Computed values

Task: estimate the DFT (r2SCAN) result for YSc2Al (space group P4/mmm).
Answer: aluminum electric field gradient (Vzz) 0.41 ×10²¹ V/m², EFG asymmetry parameter η at the Al site 0.00, Al NQCC (absolute value) 1.46 MHz and position of the highest-frequency peak in the aluminum NQR spectrum 0.437 MHz

Task: estimate the r2SCAN+rVV10 result for Ca1 Sb1 Zr1 (space group P4/nmm, no. 129).
Answer: free-carrier plasma energy without interband screening 2.68 eV, smallest principal value of unscreened ħω_p 0.57 eV, lowest plasmon energy 14.90 eV, interband absorption edge 0.49 eV, solar absorptivity of the opaque material 58 % and light transmittance τv of a 10 nm layer 42 %

Task: estimate the DFT (r2SCAN) result for matlockite-type BaClF (space group P4/nmm) (at 300 K).
Answer: κph ∥ a 3.3 W/(m·K), κL,b 3.3 W/(m·K) and lattice part of the thermal conductivity along c 2.2 W/(m·K)

Task: estimate the DFT (r2SCAN) result for Mg2 Rh2 Si1 (space group P4/mbm, no. 127) (remark: metallic, and in good metals electrons carry most of the heat).
Answer: K/μ 2.33, longitudinal speed of sound 5.87 km/s, transverse sound velocity 3.07 km/s, average speed of sound 3.43 km/s, Debye temperature (ΘD) 406 K and glass limit of κ_lat 1.1 W/(m·K)

Task: estimate the r2SCAN + spin-orbit coupling result for Ge1 S3 Tl2 (space group P-1, no. 2).
Answer: undoped Seebeck coefficient α at 900 K (scattering rate ∝ DOS) -319 uV/K

Task: estimate the DD-RSH-CAM result for a La dopant on a Sr site (LaSr) in Ba3 O7 Sr4 (space group Immm, no. 71) (crystallographic site 4i, (x, y, z) = (0, 0, 0.43)).
Answer: trap level Et − Ev (1+/0) 5.32 eV and trap depth Ec − Et (1+/0) 0.00 eV

Task: estimate the r2SCAN+D4 result for InAlP2 (space group R3m).
Answer: average electronic part of the relative permittivity 8.306 and polarization-averaged long-wavelength refractive index 2.882
When InAlP2 (alloy, F-43m) is measured, the refractive index is 2.9251 (film, at 1735.21 nm, spectroscopic ellipsometry at 1.735 µm).

Task: estimate the HSE03 result for ZrNb3C4 (space group Cmmm).
Answer: DOS near EF (about ±0.2 eV) 0.296 states/eV per atom

Q: What does r2SCAN+U give for Co1 F5 Y1 (space group C2/c, no. 15) (300 K)?
A: The heat-carrier mean free path (median) is 6.4 nm, the κ-weighted median phonon speed is 2.9 km/s and the median lifetime of heat-carrying phonons is 1.8 ps.

Q: What does DFT (r2SCAN) give for MgGaO(BO3) (space group Pnma)?
A: The atomic volume is 9 A^3/atom.

Q: What does DFT (r2SCAN) give for La2Rh4Sn3As (space group P-4m2)?
A: The elastic stiffness constant C11 is 172 GPa, the elastic stiffness constant C12 is 87.4 GPa, the elastic stiffness constant C13 is 105 GPa, the elastic stiffness constant C33 is 163 GPa, the elastic stiffness constant C44 is 38.6 GPa and the elastic stiffness constant C66 is 30.8 GPa.

Task: estimate the DFT (r2SCAN) result for L12 CrNi3 (space group Pm-3m, no. 221) (-1% strain applied along the [001] axis).
Answer: minimum optical phonon frequency ω_min at the Γ point (imaginary modes negative) 217.0 cm⁻¹

Q: What does DFT (r2SCAN) give for a C interstitial defect (C_i) in Ge4 Pt3 (space group R-3m, no. 166)?
A: The effective volume of one added carbon atom is 13.9 Å3 and the difference in total cell magnetic moment (with minus without one interstitial C atom) is 0.00 μ_B.

Q: What does r2SCAN+U+rVV10 give for Ba2 Cl11 Cr2 Rb1 (space group I4/mmm, no. 139)?
A: The spacing between the uppermost valence band and the next one of like spin is 0.00 eV.

Q: What does DFT (r2SCAN) give for As4 Au1 Ga2 In1 (space group Pmm2, no. 25)?
A: The minimum optical phonon frequency ω_min at the Γ point (imaginary modes negative) is 40.41 cm⁻¹.

Q: What does r2SCAN+rVV10 with HSE06 band edges give for AlAs(110)/CuAlSe2(110), lattice match 3 (remark: this method missed its lab check)?
A: The barrier height for holes going from AlAs to CuAlSe2 is 0.30 eV and the barrier height for electrons going from CuAlSe2 to AlAs is -0.03 eV.